First-principles data

Calculations on L10 CuNi with r2SCAN meta-GGA yield a mean Fermi velocity of 3.114 10⁵ m/s, a Drude plasma energy (mean over directions) of 6.069 eV, a Drude plasma energy (in the basal plane) of 6.333 eV, a Drude plasma energy (along c) of 5.503 eV, a resistivity times mean free path, ρλ (mean over directions) of 6.522 10⁻¹⁶ Ω m² and a resistivity times mean free path, ρλ (in the basal plane) of 5.772 10⁻¹⁶ Ω m².

With r2SCAN meta-GGA, we obtain for LiTe2V in C2/m, #12 a density of 5.54 g/cm³, an energy above competing phases of 22 meV/atom, a cohesive energy of 3.48 eV/atom and a states at Fermi level of 0.31 per eV per atom.

Calculations on KBeBO3 in C2/m with a fit to the RPA's screening (on r²SCAN's bands) yield an inverse range of the screening of 1.44 Å⁻¹.

With a calculation of effective masses (r²SCAN on HSE06's structure, without spin-orbit coupling), we obtain for Cu2ZnO2 in C222 a hole mass in the lightest direction of 0.283 mₑ, a hole mass in the heaviest direction of 1.918 mₑ and a holes' distance to the next band at their edge of 1.17 eV.

With r²SCAN+D3(BJ), we obtain for As substituting for S (site 4 of 4) in TaWS4 in P-3m1 (12.5% As) a density of states within about 0.4 eV of the Fermi level of 0.336 states/eV per atom.

Calculations on CaCu3Zn2 in P6/mmm, #191 with r2SCAN meta-GGA yield a width of the hyperbolic range of photon energy of 0.00 eV, a chroma C* of 13, a lightness L* of 89, a redness a* of 3, a yellowness b* of 12 and a least plasma energy over polarisations of 5.98 eV.

With r2SCAN meta-GGA, we obtain for CuLaMg2 in Cmcm, #63 a density of 4.45 g/cm³, an energy above competing phases of -7 meV/atom, a cohesive energy of 2.98 eV/atom and a states at Fermi level of 0.52 per eV per atom.

With SevenNet-0+D3(BJ) (machine-learned potential), we obtain for CdMgS2 in R3m, #160 a shear modulus (Hill average) of 17.76 GPa, a Young's modulus (Hill average) of 48.39 GPa, an elastic constant C11 of 87.77 GPa, an elastic constant C12 of 45.73 GPa, an elastic constant C13 of 41.09 GPa and an elastic constant C33 of 96.36 GPa.

Calculations on CuFSeSr in P4/nmm, #129 with r2SCAN meta-GGA yield a static dielectric constant of 12.3.

Calculations on KO2Sc in R-3m, #166 with BLYP yield a shear modulus (Hill average) of 62.53 GPa, a Young's modulus (Hill average) of 154.3 GPa, an elastic constant C11 of 210.3 GPa, an elastic constant C12 of 59.25 GPa and an elastic constant C13 of 36.48 GPa.

Calculations on the (010) surface of Cu2SnS3 in Cc (17.4 Å film) with PET-OMAD-S (machine-learned potential) yield a surface energy of 0.44 J/m2.

Calculations on FeMgO3 in R3, #146 with r²SCAN+U yield a formation energy of -1.98 eV/atom.

With r2SCAN meta-GGA, we obtain for TiPdSi in P4/nmm a density of states within about 0.2 eV of the Fermi level of 0.666 states/eV per atom, a Drude plasma energy (mean over directions) of 5.098 eV, a Drude plasma energy (in the basal plane) of 5.878 eV, a Drude plasma energy (along c) of 2.976 eV, a resistivity times mean free path, ρλ (mean over directions) of 9.756 10⁻¹⁶ Ω m² and a resistivity times mean free path, ρλ (in the basal plane) of 7.572 10⁻¹⁶ Ω m².

With DFT (PBEsol), we obtain for KLiS in P4/nmm, #129 (remark: without LO-TO splitting) a highest zone-center phonon frequency of 410 cm-1.

Calculations on F6Hg3Sn in Pnnm, #58 (spin-paired calculation) with r2SCAN meta-GGA yield a density of 7.89 g/cm³ and a cohesive energy of 2.93 eV/atom.

Calculations on Ga2OsSn in P4_2/mnm, #136 with DFT (PBEsol) yield a density of 9.90 g/cm³ and a states at Fermi level of 0.20 per eV per atom.

Calculations on Au2O(CO3) in P-1 with r²SCAN+rVV10 yield a volume of 13.7 Å³/atom.

Calculations on AlBeGaSe4 in I-4, #82 with r2SCAN meta-GGA yield a lattice thermal conductivity in its best direction at 300 K by the Boltzmann equation in r2SCAN of 14.80 W/(m K), a free path beyond which half of the heat is carried at 300 K by the Boltzmann equation in r2SCAN of 116.8 nm, a mean lattice thermal conductivity with one isotope of each element at 300 K by the Boltzmann equation in r2SCAN of 13.75 W/(m K) and a share of the heat-carrying phonons' scattering that is by four-phonon collisions at 300 K by the Boltzmann equation in r2SCAN of 5 %.

Calculations on AgBrF4 in C2/m, #12 with r²SCAN+rVV10 yield an energy above competing phases of 33 meV/atom.

Calculations on D022 Al3Ti (under 6 GPa) with PET-OMAD-S (machine-learned potential) yield an elastic constant C44 of 106.8 GPa, a Poisson's ratio (Hill average) of 0.192, a longitudinal speed of sound in a polycrystal of 8.326 km/s, a transverse speed of sound in a polycrystal of 5.141 km/s and an elastic Debye temperature of 687.7 K. Experimentally, Al3Ti (tetragonal, I4/mmm) at ambient pressure has a C44 of 92 GPa (single crystal). Experimentally, Al3Ti (I4/mmm) at ambient pressure has a Poisson's ratio of 0.16 (single crystal) and a Debye temperature of 681 K (single crystal, 295 K, from elastic constants, ultrasonic velocities).

With r²SCAN+rVV10, we obtain for CuRbSb2Te4 in R3m, #160 a density of 5.79 g/cm³, an energy above competing phases of 55 meV/atom and a cohesive energy of 2.88 eV/atom.

With r²SCAN+D4, we obtain for Ti2Zn in R3m a density of 5.43 g/cm³, an energy above competing phases of 170 meV/atom and a states at Fermi level of 0.72 per eV per atom.

With VASP (PBEsol with hybrid band edges), we obtain for (Na, Sb)-codoped SnS (10^20.1 and 10^19.8 cm⁻³, respectively) grown at 375 °C and an anion share of 1 (remark: in holes, at the solubility limit) a log10 of the doping limit per cm³ of 19.83.

With r2SCAN meta-GGA, we obtain for As4BGe3Ir in P1, #1 a calculated band gap of 1.30 eV.

Calculations on As2K4Zn in R-3m, #166 (under 1 GPa) with r2SCAN meta-GGA (remark: doubtful) yield a hole mass (harmonic mean over directions) of 2.353 m_e.

With r2SCAN meta-GGA, we obtain for Ba2SnH6 in R-3m a density of 4.31 g/cm³ and a cohesive energy of 2.51 eV/atom.

Calculations on Hf2O7Sc2 in Cc, #9 with r2SCAN meta-GGA yield a density of 7.22 g/cm³, an energy above competing phases of 55 meV/atom and a cohesive energy of 7.47 eV/atom.

With DFT (PBEsol), we obtain for HfN4TiZr2 in I-4m2, #119 a lattice constant a of 4.475 Å, a lattice constant c of 8.914 Å, a density of 8.650 g/cm³ and a mean distance to the nearest neighbour of 2.204 Å.

Calculations on Sc2NiSn6 in Cmmm with r2SCAN meta-GGA yield a volume of 22.4 Å³/atom.

With HSE06 hybrid DFT, we obtain for ZnCN2 in I-42d a calculated band gap of 4.94 eV. In the lab, ZnCN2 (I-42d) shows a band gap of 4.32 eV (indirect gap).

Calculations on Pb2CdF6 in P-3m1 with r2SCAN meta-GGA yield a volume of 15.9 Å³/atom.

With r2SCAN meta-GGA, we obtain for AsGaO8P2 in P1, #1 a net magnetic moment of 0.00 μB/atom.